Q: What does r²SCAN give for Ti4VAu3 in P4/mmm, No. 123?
A: The optical reflectivity R at 450 nm is 51 %, the optical reflectivity R at 550 nm is 52 %, the optical reflectivity R at 633 nm is 55 % and the optical reflectivity R at 650 nm is 56 %.

Q: What does r²SCAN give for Sc2NiRhAl4 in Amm2?
A: The d_NN(Ni–Al) is 2.43 Å, the d_NN(Rh–Al) is 2.50 Å, the d_NN(Sc–Ni) is 2.63 Å and the d_NN(Sc–Rh) is 2.65 Å.

Task: estimate the r²SCAN result for Sr3Pd4Sn2 in C2/m, No. 12.
Answer: average atomic basin volume of strontium from Bader analysis 20.4 Å³, average atomic basin volume of palladium from Bader analysis 26.3 Å³ and average atomic basin volume of tin from Bader analysis 29.4 Å³

Q: What does r²SCAN give for CeTcPH in P4/nmm?
A: The absorption cross section per unit volume of a small sphere in water from 400 to 700 nm is 18 μm²/μm³ and the absorption cross section per unit volume of a small sphere in water from 700 to 1350 nm is 5.6 μm²/μm³.

Q: What does r²SCAN give for KRh2SbP in I4mm, No. 107?
A: The average volume per atom is 22.7 Å³/atom.

Task: estimate the r²SCAN result for CaZnAs in C2/m, No. 12.
Answer: formation energy from the elements -0.90 eV atom⁻¹

Task: estimate the r2SCAN0 result for NaCl-type YbS.
Answer: high-frequency dielectric constant 5.80

Q: What does r²SCAN give for Yb2Ga in Pnma, No. 62?
A: The average atomic basin volume of ytterbium from Bader analysis is 20.3 Å³ and the average atomic basin volume of gallium from Bader analysis is 37.1 Å³.

Q: What does r²SCAN give for Ta2Nb10InSn3 in Pmmm, No. 47?
A: The optical reflectivity R at 450 nm is 54 %, the optical reflectivity R at 550 nm is 55 %, the optical reflectivity R at 633 nm is 57 % and the optical reflectivity R at 650 nm is 58 %.

Q: What does r2SCAN+rVV10 with HSE06 band edges give for rhombohedral Ca2PI(0001) on top of hexagonal Si3N4(10-10)?
A: The barrier height for holes going from Ca2PI to Si3N4 is 0.130 eV and the barrier height for electrons going from Si3N4 to Ca2PI is -3.34 eV.

Task: estimate the r2SCAN+U result for orthorhombic YTiO3.
Answer: orientation-averaged linear CTE (1000 K) 11.4 10⁻⁶/K

Task: estimate the r²SCAN result for MgReF6 in R-3.
Answer: μ_Re 1.49 μB and μ_F 0.07 μB

Task: estimate the HSE06 + spin-orbit coupling result for holes in SrSi7P10 in P1.
Answer: S at carrier concentration 1e+18 cm⁻³ and T = 300 K 584 μV K⁻¹, S at carrier concentration 1e+19 cm⁻³ and T = 300 K 387 μV K⁻¹, S at carrier concentration 1e+20 cm⁻³ and T = 300 K 198 μV K⁻¹ and S at carrier concentration 1e+21 cm⁻³ and T = 300 K 46 μV K⁻¹

Q: What does r²SCAN give for Mn5RhAs3 in Amm2?
A: The K_0 is 87 GPa.

Task: estimate the r²SCAN result for TaNbWMo in F-43m.
Answer: formation energy from the elements -0.11 eV atom⁻¹

Q: What does AM05 give for Sc2IrCo in Fm-3m, No. 225?
A: The N(E) within ~0.4 eV of E_F is 0.439 states/eV per atom, the spin polarisation near the Fermi level is 9.42 % and the maximum spin magnetic moment on a single atom is 0.470 μB.

Q: What does r2SCAN+rVV10 give for ZrSnSe4 in Pmn21, No. 31?
A: The imaginary dielectric function ε_2 (interband only) at 0.5 eV is 1.2, the imaginary dielectric function ε_2 (interband only) at 0.75 eV is 1.7, the imaginary dielectric function ε_2 (interband only) at 1 eV is 4.0, the imaginary dielectric function ε_2 (interband only) at 1.25 eV is 4.3, the imaginary dielectric function ε_2 (interband only) at 1.5 eV is 8.1 and the imaginary dielectric function ε_2 (interband only) at 2 eV is 7.5.

Task: estimate the r²SCAN result for Na3Ga3Te2O12 in Ia-3d, No. 230.
Answer: formation energy from the elements -1.75 eV atom⁻¹

Task: estimate the r2SCAN+rVV10 result for Mg3In2S6 in R3, No. 146.
Answer: B/G 2.31, longitudinal speed of sound 4.49 km s⁻¹, transverse elastic wave velocity v_t 2.35 km s⁻¹, average speed of sound 2.63 km s⁻¹, Debye temperature 270 K and lower limit of lattice thermal conductivity 0.61 W m-1 K-1

Q: What does r2SCAN+U give for KFeF4 in Pnma, No. 62?
A: The average volume per atom is 15.1 Å³/atom.
Experimentally, KFeF4 (Pmn21) has a volume of 15.11 Å³/atom (diffraction).

Task: estimate the r²SCAN result for FeIrSi in Pnma, No. 62.
Answer: density of states at the Fermi level with spin-orbit coupling 0.56 per eV per atom and E_coh (SOC) 5.61 eV atom⁻¹

Task: estimate the r²SCAN result for Pd8Ga2S in C2/m, No. 12.
Answer: N(E_F) 0.39 per eV per atom

Task: estimate the r²SCAN result for Y2AgGa in Fm-3m, No. 225.
Answer: Y 4d partial density of states at the Fermi level per eV per Y atom 0.91, Ag 4d partial density of states at the Fermi level per eV per Ag atom 0.064, Ga 4s partial density of states at the Fermi level per eV per Ga atom 0.034 and Ga 4p partial density of states at the Fermi level per eV per Ga atom 0.12

Task: estimate the r²SCAN result for the (011) surface of Y2RuIrGa in Imm2, No. 44 (outermost layer half a layer of Ga, subsurface Ir).
Answer: vacuum work function 3.79 eV